Simulation summary

orthorhombic zinc germanium nitride
functional: r2SCAN meta-GGA
atomic volume: 11.4 Å^3/atom
experiment: volume = 11.40 Å³/atom (diffraction)

KScSeTe (space group R3m, no. 160)
functional: r2SCAN meta-GGA
atomic volume: 29.3 Å^3/atom

sodalite-type Sr4Al6O12S
functional: r2SCAN meta-GGA
atomic volume: 17.3 Å^3/atom

LiPuOTe (space group P4/nmm, no. 129)
functional: r2SCAN meta-GGA
atomic volume: 20.4 Å^3/atom

ordered Mg0.25Cd0.75Se (space group P-43m, no. 215)
functional: HSE06 hybrid DFT
atomic volume: 28.3 Å^3/atom

SbAt3Br2Cl6 (space group P-1, no. 2)
functional: r²SCAN+rVV10
atomic volume: 33.8 Å^3/atom

La2Zr2O5S2 (space group I4/mmm, no. 139)
functional: r2SCAN meta-GGA
atomic volume: 18.0 Å^3/atom

cesium silver cobalt chloride (Cs3AgCo2Cl8) (space group P-3m1, no. 164)
functional: r²SCAN+U+rVV10
atomic volume: 30.2 Å^3/atom